Compound, Space group, Theory, Result, expt.
orthorhombic perovskite BaHfS3, -, r2SCAN, S_vib(50 K) 25.0 J/(mol K); S_vib(100 K) 67.5 J/(mol K); S_vib(200 K) 134.0 J/(mol K); S_vib(298 K) 178.5 J/(mol K); S_vib(600 K) 262.5 J/(mol K); S_vib(1000 K) 325.5 J/(mol K), "standard entropy 182.8 J/(mol K) (powder, 298.15 K, low-temperature calorimetry)"
vysotskite (PdS), P42/m, r2SCAN, S_vib(50 K) 4.6 J/(mol K); S_vib(100 K) 16.0 J/(mol K); S_vib(200 K) 37.8 J/(mol K); S_vib(298 K) 54.4 J/(mol K); S_vib(600 K) 87.0 J/(mol K); S_vib(1000 K) 112.0 J/(mol K), standard entropy 46 J/(mol K) (298 K)
KVO2(SeO4)·3H2O, P21, r2SCAN, S_vib(50 K) 31 J/(mol K); S_vib(100 K) 92 J/(mol K); S_vib(200 K) 209 J/(mol K); S_vib(298 K) 304 J/(mol K); S_vib(600 K) 520 J/(mol K); S_vib(1000 K) 707 J/(mol K), -
paraelectric Sn2P2S6, -, r2SCAN, S_vib(50 K) 52 J/(mol K); S_vib(100 K) 125 J/(mol K); S_vib(200 K) 239 J/(mol K); S_vib(298 K) 321 J/(mol K); S_vib(600 K) 482 J/(mol K); S_vib(1000 K) 606 J/(mol K), -
Sr2MnPdO6, R-3, r2SCAN+U, S_vib(50 K) 13 J/(mol K); S_vib(100 K) 55 J/(mol K); S_vib(200 K) 146 J/(mol K); S_vib(298 K) 221 J/(mol K); S_vib(600 K) 377 J/(mol K); S_vib(1000 K) 500 J/(mol K), -
Zn2Ge3O8, C2/m, r2SCAN, S_vib(50 K) 10 J/(mol K); S_vib(100 K) 44 J/(mol K); S_vib(200 K) 131 J/(mol K); S_vib(298 K) 213 J/(mol K); S_vib(600 K) 402 J/(mol K); S_vib(1000 K) 558 J/(mol K), -
MgPt3(SO4)6, R3, r2SCAN, S_vib(50 K) 51 J/(mol K); S_vib(100 K) 163 J/(mol K); S_vib(200 K) 388 J/(mol K); S_vib(298 K) 578 J/(mol K); S_vib(600 K) 1027 J/(mol K); S_vib(1000 K) 1418 J/(mol K), -
beta-Li2BeSiO4, -, r2SCAN, S_vib(50 K) 1.6 J/(mol K); S_vib(100 K) 10.4 J/(mol K); S_vib(200 K) 46.4 J/(mol K); S_vib(298 K) 87.2 J/(mol K); S_vib(600 K) 191.2 J/(mol K); S_vib(1000 K) 284.0 J/(mol K), -
CoNiSi4, P4/mmm, r2SCAN, S_vib(50 K) 3.0 J/(mol K); S_vib(100 K) 19.8 J/(mol K); S_vib(200 K) 70.8 J/(mol K); S_vib(298 K) 115.8 J/(mol K); S_vib(600 K) 210.6 J/(mol K); S_vib(1000 K) 285.0 J/(mol K), -
Y2W2O7, C2/m, r2SCAN+U, S_vib(50 K) 14 J/(mol K); S_vib(100 K) 57 J/(mol K); S_vib(200 K) 148 J/(mol K); S_vib(298 K) 226 J/(mol K); S_vib(600 K) 393 J/(mol K); S_vib(1000 K) 526 J/(mol K), -
CaFeGaO4, Cmcm, r2SCAN+U, S_vib(50 K) 7.7 J/(mol K); S_vib(100 K) 31.5 J/(mol K); S_vib(200 K) 86.8 J/(mol K); S_vib(298 K) 135.1 J/(mol K); S_vib(600 K) 240.1 J/(mol K); S_vib(1000 K) 324.8 J/(mol K), -
Ba2CePtO6, Fm-3m, r2SCAN, S_vib(50 K) 26 J/(mol K); S_vib(100 K) 82 J/(mol K); S_vib(200 K) 182 J/(mol K); S_vib(298 K) 259 J/(mol K); S_vib(600 K) 416 J/(mol K); S_vib(1000 K) 539 J/(mol K), -
Ag4I3Br, I-42m, r2SCAN+rVV10, S_vib(50 K) 140.8 J/(mol K); S_vib(100 K) 247.2 J/(mol K); S_vib(200 K) 376.0 J/(mol K); S_vib(298 K) 453.6 J/(mol K); S_vib(600 K) 592.0 J/(mol K); S_vib(1000 K) 693.6 J/(mol K), -
LaPS, Pnma, r2SCAN, S_vib(50 K) 7.2 J/(mol K); S_vib(100 K) 27.0 J/(mol K); S_vib(200 K) 64.5 J/(mol K); S_vib(298 K) 90.9 J/(mol K); S_vib(600 K) 141.3 J/(mol K); S_vib(1000 K) 179.1 J/(mol K), -
CoMn2S4, C2/m, r2SCAN, S_vib(50 K) 16.1 J/(mol K); S_vib(100 K) 60.9 J/(mol K); S_vib(200 K) 145.6 J/(mol K); S_vib(298 K) 207.2 J/(mol K); S_vib(600 K) 324.1 J/(mol K); S_vib(1000 K) 411.6 J/(mol K), -
Al(SeO4)F, C2/c, r2SCAN, S_vib(50 K) 5.6 J/(mol K); S_vib(100 K) 24.5 J/(mol K); S_vib(200 K) 71.4 J/(mol K); S_vib(298 K) 113.4 J/(mol K); S_vib(600 K) 211.4 J/(mol K); S_vib(1000 K) 294.0 J/(mol K), -
ZnMoO4, P2/c, r2SCAN, S_vib(50 K) 6.6 J/(mol K); S_vib(100 K) 27.6 J/(mol K); S_vib(200 K) 74.4 J/(mol K); S_vib(298 K) 114.6 J/(mol K); S_vib(600 K) 202.8 J/(mol K); S_vib(1000 K) 274.8 J/(mol K), ZnMoO4 (P-1): standard entropy 133.72 J/(mol K)
GaPO3S, P1, r2SCAN, S_vib(50 K) 12.0 J/(mol K); S_vib(100 K) 34.8 J/(mol K); S_vib(200 K) 79.2 J/(mol K); S_vib(298 K) 116.4 J/(mol K); S_vib(600 K) 199.8 J/(mol K); S_vib(1000 K) 270.0 J/(mol K), -
lanarkite-type Pb2MoO5, -, r2SCAN, S_vib(50 K) 43.2 J/(mol K); S_vib(100 K) 99.2 J/(mol K); S_vib(200 K) 183.2 J/(mol K); S_vib(298 K) 243.2 J/(mol K); S_vib(600 K) 365.6 J/(mol K); S_vib(1000 K) 463.2 J/(mol K), "standard entropy 245 J/(mol K) (powder, 298.15 K, integrated low-temperature heat capacity)"
SrLu2O4, Cmcm, r2SCAN, S_vib(50 K) 13.3 J/(mol K); S_vib(100 K) 46.9 J/(mol K); S_vib(200 K) 113.4 J/(mol K); S_vib(298 K) 167.3 J/(mol K); S_vib(600 K) 277.2 J/(mol K); S_vib(1000 K) 364.0 J/(mol K), -
Ca2YAgS4, P2/m, r2SCAN, S_vib(50 K) 39.2 J/(mol K); S_vib(100 K) 98.4 J/(mol K); S_vib(200 K) 201.6 J/(mol K); S_vib(298 K) 273.6 J/(mol K); S_vib(600 K) 408.0 J/(mol K); S_vib(1000 K) 508.8 J/(mol K), -
Ba3Sn2MoO9, C2/m, r2SCAN+U, S_vib(50 K) 24 J/(mol K); S_vib(100 K) 98 J/(mol K); S_vib(200 K) 243 J/(mol K); S_vib(298 K) 357 J/(mol K); S_vib(600 K) 591 J/(mol K); S_vib(1000 K) 776 J/(mol K), -
Ba4Ga4SnSe12, P-421c, r2SCAN+rVV10, S_vib(50 K) 143 J/(mol K); S_vib(100 K) 357 J/(mol K); S_vib(200 K) 659 J/(mol K); S_vib(298 K) 855 J/(mol K); S_vib(600 K) 1212 J/(mol K); S_vib(1000 K) 1478 J/(mol K), -
PrAl3(BO3)4, C2/c, r2SCAN, S_vib(50 K) 8 J/(mol K); S_vib(100 K) 42 J/(mol K); S_vib(200 K) 138 J/(mol K); S_vib(298 K) 238 J/(mol K); S_vib(600 K) 488 J/(mol K); S_vib(1000 K) 714 J/(mol K), -
C2H4K2N8O2, P21/c, r2SCAN+rVV10, S_vib(50 K) 32 J/(mol K); S_vib(100 K) 97 J/(mol K); S_vib(200 K) 203 J/(mol K); S_vib(298 K) 284 J/(mol K); S_vib(600 K) 479 J/(mol K); S_vib(1000 K) 659 J/(mol K), -
BaPdSi, P213, r2SCAN, S_vib(50 K) 16.2 J/(mol K); S_vib(100 K) 44.1 J/(mol K); S_vib(200 K) 84.9 J/(mol K); S_vib(298 K) 112.2 J/(mol K); S_vib(600 K) 162.9 J/(mol K); S_vib(1000 K) 200.7 J/(mol K), -
Na2AgAs, Cmcm, r2SCAN, S_vib(50 K) 22.8 J/(mol K); S_vib(100 K) 63.6 J/(mol K); S_vib(200 K) 122.4 J/(mol K); S_vib(298 K) 160.4 J/(mol K); S_vib(600 K) 228.8 J/(mol K); S_vib(1000 K) 279.2 J/(mol K), -
Al4Sb3As, P-43m, r2SCAN+rVV10, S_vib(50 K) 31.2 J/(mol K); S_vib(100 K) 85.6 J/(mol K); S_vib(200 K) 179.2 J/(mol K); S_vib(298 K) 247.2 J/(mol K); S_vib(600 K) 379.2 J/(mol K); S_vib(1000 K) 479.2 J/(mol K), -
ScInO3, P63/mmc, r2SCAN, S_vib(50 K) 5.0 J/(mol K); S_vib(100 K) 22.0 J/(mol K); S_vib(200 K) 61.5 J/(mol K); S_vib(298 K) 96.5 J/(mol K); S_vib(600 K) 172.5 J/(mol K); S_vib(1000 K) 233.5 J/(mol K), -
CaIn4SnS8, R3m, r2SCAN+rVV10, S_vib(50 K) 73 J/(mol K); S_vib(100 K) 183 J/(mol K); S_vib(200 K) 365 J/(mol K); S_vib(298 K) 490 J/(mol K); S_vib(600 K) 725 J/(mol K); S_vib(1000 K) 902 J/(mol K), -
SrAuSi3, I4mm, r2SCAN, S_vib(50 K) 17.0 J/(mol K); S_vib(100 K) 52.5 J/(mol K); S_vib(200 K) 114.5 J/(mol K); S_vib(298 K) 158.0 J/(mol K); S_vib(600 K) 241.5 J/(mol K); S_vib(1000 K) 304.5 J/(mol K), -
epsilon-VO(PO4), Cc, r2SCAN, S_vib(100 K) 23.8 J/(mol K); S_vib(200 K) 67.2 J/(mol K); S_vib(298 K) 106.4 J/(mol K); S_vib(600 K) 198.8 J/(mol K); S_vib(1000 K) 279.3 J/(mol K), VO(PO4) (phase not stated): standard entropy 125.1 J/(mol K) (298 K)